LiGaBr3 (P2_1/m, No. 11) was studied in r²SCAN+rVV10, where its energy above hull (E_hull) equals 0.0 meV per atom, its cohesive energy equals 3.05 eV/atom and its theoretical density equals 3.97 g/cm3.
Within PBEsol, SrCu3Si2 (P6/mmm, No. 191) (cell parameters taken from SrPt3Si2) is found to have a phonon contribution to the basal-plane electrical resistivity at room temperature of 30.70 μΩ·cm, a phonon-limited resistivity along the c axis at room temperature of 17.59 μΩ·cm, a λep of 0.696 and a 300 K electron mean free path of 4.792 nm.
Within r2SCAN, La2MnNiGe4 (Amm2, No. 38) is found to have an electric field gradient Vzz at Mn of 1.83 ×10²¹ V/m², a quadrupole asymmetry parameter for manganese of 0.89, a modulus of the manganese nuclear quadrupole coupling e²Qq/h of 14.6 MHz, a highest zero-field quadrupole resonance frequency of the Mn nuclei of 3.94 MHz, an electric field gradient Vzz at Ni of -1.36 ×10²¹ V/m² and a quadrupole asymmetry parameter for nickel of 0.77.
HfPdNi2Ge2 (P4mm) was studied in PBEsol, where its V/N equals 14.4 A^3/atom.
Within r2SCAN, Nb2CoB2 (P4/mbm) is found to have a dNN(B–B) of 1.79 Å, a closest Co–B contact distance of 2.39 Å and a closest Nb–B contact distance of 2.40 Å.
Within PET-OMat-S (machine-learned potential), Ca4AgAu2Bi (R-3m, No. 166) is found to have a V/N of 26.7 A^3/atom.
Within r²SCAN+rVV10 with HSE06 band edges, a native tellurium interstitial (Te_i) in HgZnTe2 (P-4m2, No. 115) is found to have an emission FWHM at room temperature for electron capture in charge state +1 of 0.23 eV.
BaMgSeSO8 (R3, No. 146) (under an applied pressure of 10 GPa) was studied in DD-RSH-CAM, where its theoretical minimum direct band gap equals 9.445 eV.
WSn3Se8 (P3m1) was studied in rev-vdW-DF2, where its E_form equals -0.25 eV/atom.
Within HSE06, a bismuth–chlorine defect pair (Bi_Si–Cl_i) in c-Si (remark: Bi_Si–Cl_i(+2) is lower with its parts further apart) is found to have a binding energy Eb for Bi_Si^• + Cl_i^• -> (Bi_Si–Cl_i)^•• (positive means attraction) of -0.46 eV.
C9H7As3 (P-1) was studied in r²SCAN+D3(BJ) (remark: doubtful: it includes the strain energy of another functional's geometry), where its E_form equals 0.35 eV/atom.
V2IBr3 (C2/m, No. 12) was studied in r²SCAN+U+rVV10, where its electron mass parallel to the b-axis equals 1.4 m₀, its electron effective mass at 2° from the c axis equals 2.2 m₀ and its electron effective mass m* along a direction tilted 2° from the reciprocal axis a* equals 16 m₀.
A15 Zr3Au was studied in PBEsol + spin-orbit coupling, where its λe-ph equals 0.64, its relative contribution of the three lowest phonon branches to λ equals 11 %, its Tc equals 3.2 K, its anisotropic superconducting transition temperature equals 3.4 K, its critical temperature Tc estimated with McMillan's equation equals 3.4 K and its superconducting transition temperature from the Allen–Dynes formula equals 3.5 K. As measured, it has a superconducting temperature of 0.92 K.
Within r2SCAN, CaAuGe2 (Cmcm) is found to have a Fermi-level DOS including spin-orbit effects of 0.28 per eV per atom.
Within r2SCAN, CaYCu2Ge2 (P-3m1) is found to have a partial DOS of Ca 3d states at EF per eV and Ca atom of 0.20, a partial DOS of Y 4d states at EF per eV and Y atom of 0.33, a partial DOS of Cu 3d states at EF per eV and Cu atom of 0.13, a partial DOS of Ge 4s states at EF per eV and Ge atom of 0.011 and a partial DOS of Ge 4p states at EF per eV and Ge atom of 0.57.
Within r2SCAN, AlTaO4 (P2_1/c, No. 14) (at a temperature of 300 K) is found to have a phonon frequency below which 50% of the heat is carried of 86 cm-1 and a phonon frequency below which 90% of the heat is carried of 238 cm-1.
Within r2SCAN, ScZr5 (Cmmm, No. 65) is found to have a theoretical VBM–CBM gap of 0.00 eV.
Within r2SCAN, GeSiS4 (I-4, No. 82) (remark: signs depend on the cell's orientation) is found to have a purely electronic Pockels coefficient r63 of -2.85 pm/V, a purely electronic Pockels coefficient r41 of -2.74 pm/V, a purely electronic Pockels coefficient r13 of 1.35 pm/V and a purely electronic Pockels coefficient r51 of 1.30 pm/V.
Within r2SCAN, Mg2ZnGa2 (Amm2) is found to have a plasma frequency of 8.33 eV, an rms band velocity at the Fermi level of 12.5 ×10⁵ m/s, a ρλ of 9.42 ×10⁻¹⁶ Ω m², a minimum unscreened plasma frequency of 7.49 eV, a maximum plasma energy ħω_p of 9.26 eV and a ρλ product along the best axis of 7.86 ×10⁻¹⁶ Ω m².
Within r²SCAN+rVV10, polar orthorhombic ZrO2(110) with a rhombohedral RbSmS2(10-14) overlayer is found to have a work per unit area to separate the interface into two free surfaces of 0.93 J/m^2, a shortest nearest-neighbour distance across the interface of 2.22 Å and an interface dipole of 0.29 eV.
Within r²SCAN+U+rVV10, CoOBr2 (Immm) is found to have a closest Co–O contact distance of 1.75 Å and a closest Co–Br contact distance of 2.58 Å.
Within r²SCAN+rVV10, melt-quenched amorphous B58C8N29H5 (ρ = 2.771 g/cm³) (remark: a learned potential made the glass) is found to have an average BEC of B of 1.41 e, an average BEC of C of -1.99 e, an average BEC of H of -0.03 e and an average BEC of N of -2.27 e.
LiInBr4 (P-42c, No. 112) was studied in r²SCAN+rVV10, where its electric field gradient Vzz at Li equals -0.012 ×10²¹ V/m², its quadrupole asymmetry parameter for lithium equals 0.00, its modulus of the lithium nuclear quadrupole coupling e²Qq/h equals 0.011 MHz, its highest zero-field quadrupole resonance frequency of the Li nuclei equals 0.006 MHz, its electric field gradient Vzz at In equals 0.37 ×10²¹ V/m² and its quadrupole asymmetry parameter for indium equals 0.85.
BiCmRu2O7 (Imma, No. 74) was studied in r2SCAN, where its V/N equals 12.6 A^3/atom.
A (110) surface slab of Cu8Sb (thickness of about 11 Å, with substitution of the outermost Cu by Au) was studied in HSE06, where its theoretical VBM–CBM gap equals 0.00 eV.
Within r2SCAN, Au4Mg2SiGeS6Se2 (Cm, No. 8) is found to have an E_form of -0.52 eV/atom.
Within r²SCAN, from the optical spectrum, TbMgPd (P-62m, No. 189) is found to have a free-carrier plasma energy of 3.43 eV.
Within LDA, HCl (Pnma, No. 62) (under an applied pressure of 1.5 GPa) is found to have a me* of 0.67 m₀.
Within HSE06, Ba2ZrIrO6 (Fm-3m, No. 225) is found to have a theoretical spin-resolved band gap (one channel) of 3.89 eV.
Y2TeSe (R3m, No. 160) (+1.5% axial strain in the [11-20] direction) was studied in LDA, where its D(E) averaged from about 0.2 eV below to about 0.2 eV above EF equals 0.208 states/eV per atom.
Ca2MgPd2 (C2/c) was studied in r2SCAN, where its DOS at EF equals 0.43 per eV per atom.
Within r2SCAN, Ti2IrPd (P4/mmm) is found to have a L* (CIELAB colour) of 76, a CIELAB a* of 3, a color parameter b* of -1 and a CIE 1976 a,b chroma of 3.